Experimentally, Cd (P63/mmc) at ambient pressure has a volume of 21.59 Å³/atom (diffraction). We ran DFT-PBEsol on hcp Cd (at 3 GPa) and found that its average volume per atom is 19.9 Å3/atom. When ordered Ta$_{0.5}$Nb$_{0.5}$Ag (space group P4/mmm) is calculated with DFT-PBEsol, the lowest zone-center optical phonon frequency (negative if imaginary) is 93.94 cm-1, the phonon resistivity ρ$_{ph}$ perpendicular to c at T = 300 K is 13.41 μΩ cm and the 300 K electron mean free path is 4.549 nm. We ran rVV10 on D022 TiAl$_3$ and found that its average volume per atom is 15.9 Å3/atom. We ran r²SCAN+U+rVV10 on BaCaCo$_2$O$_5$ (space group P4/nbm) and found that its average volume per atom is 12.6 Å3/atom. We ran DFT-r2SCAN on CsLiBr2 (space group P4/nmm) and found that its enthalpy of formation is -1.89 eV per atom. When GeC (space group R$\bar{3}$m) (+2.4% uniaxial strain along [0001], other dimensions held) is calculated with PBE+D3, the m$_e$* is 0.29 m0. When Zr2Ni (I4/mcm) is measured, the volume is 18.32 Å³/atom (diffraction). We ran DFT-PBEsol on Zr$_2$Ni (space group I4/mcm) and found that its average volume per atom is 17.7 Å3/atom. We ran DFT (LDA) on YScN$_2$ (space group P3m1) and found that its hole conductivity effective mass (directional harmonic mean) is 0.440 m0. When Cs3FeBr5 (space group I4/mcm) is calculated with r²SCAN+U, the enthalpy of formation is -1.68 eV per atom. When NdNiSn$_2$ (space group Cmcm) is calculated with DFT-r2SCAN, the enthalpy of formation is -0.55 eV per atom. We ran DFT-r2SCAN on Nb$_2$V$_3$Ga (space group Cm) and found that its enthalpy of formation is -0.19 eV per atom. When a 2D sheet of SnSSe (space group P3m1) (4 layers) is calculated with DFT (LDA), the cleavage energy is 0.19 J/m2. As measured, KO3Nb (Amm2) has a density of 4.59 g/cm³ (298 K). When rhombohedral KO$_3$Nb is calculated with DFT-PBEsol, the theoretical density is 4.659 g/cm3, the mean nearest-neighbour (NN) spacing is 2.073 Å, the unit-cell parameter a is 5.657 Å, the unit cell dimension c is 6.946 Å and the ⟨d$_{NN}$⟩ (Nb site, 3-fold coordination) is 1.902 Å. We ran DFT-r2SCAN on LuMg$_2$Zn$_4$ (space group I4/mmm) and found that its theoretical density is 6.48 g/cm3, its energy relative to the most stable decomposition products is 55 meV/atom, its atomisation energy per atom is 2.15 eV per atom and its DOS at E$_F$ is 0.30 per eV per atom. We ran DFT-r2SCAN on PbTiGeO5 (space group Fmmm) and found that its theoretical density is 5.61 g/cm3, its energy relative to the most stable decomposition products is 71 meV/atom and its atomisation energy per atom is 5.41 eV per atom. When Ti$_4$CN$_3$ (space group Pm$\bar{3}$m) is calculated with DFT-r2SCAN, the theoretical density is 5.30 g/cm3, the energy relative to the most stable decomposition products is 5 meV/atom, the atomisation energy per atom is 6.82 eV per atom and the DOS at E$_F$ is 0.36 per eV per atom. When L10 NiCu (space group P4/mmm) is calculated with DFT-r2SCAN (remark: doubtful), the mean density of states in a window of roughly ±0.2 eV centred on E$_F$ is 1.030 states/eV per atom. When α-BaZn$_2$P$_2$ is calculated with DFT-r2SCAN, the theoretical density is 5.17 g/cm3, the energy relative to the most stable decomposition products is -119 meV/atom and the atomisation energy per atom is 3.20 eV per atom. As measured, CaYAlO4 (I4/mmm) has a refractive index of 1.9077 (at 589 nm, middle principal value). We ran r²SCAN, of the electrons alone, at long wavelengths on CaYAlO$_4$ (space group I4mm) and found that its RI is 1.953 and its birefringence δ is 0.032. In the lab, MgS (rock-salt, Fm-3m) shows a formation enthalpy of -351 kJ/mol (298 K). When MgS (space group R3m) is calculated with DFT-r2SCAN, the enthalpy of formation is -1.50 eV per atom. Measurements on Ag (Fm-3m) find a shear modulus of 30 GPa (fcc), a Young's modulus of 82.7 GPa (fcc), a C11 of 124 GPa (single crystal, 300 K), a C12 of 89.4 GPa (single crystal) and a C44 of 46.1 GPa (fcc, 298 K). We ran PET-OMAD-S (machine-learned potential) on fcc Ag and found that its G$_{VRH}$ is 40.63 GPa, its Hill Young's modulus E$_H$ is 108.8 GPa, its elastic stiffness coefficient c$_{11}$ is 148.2 GPa, its elastic stiffness coefficient c$_{12}$ is 94.64 GPa, its elastic stiffness coefficient c$_{44}$ is 53.73 GPa and its frequency of the highest optical mode at Γ in the computed cell is 174.1 cm-1. When the (100) surface of TaNbN2 (space group Imm2) (8.9 Å film) is calculated with vdW-DF-C09 (remark: doubtful: it includes the strain energy of another functional's geometry), the surface energy σ is 3.70 J/m2. We ran DFT-r2SCAN on BeMoO$_4$ (space group F$\bar{4}$3m) and found that its bulk elastic modulus is 86 GPa. When K2CdP2O7 (space group C2/c) is calculated with a hybrid's calculation of manganese's light (HSE06 ΔSCF on r²SCAN+U's structure, scaled to measurement), the E$_{em}$(Mn²⁺) is 2.22 eV.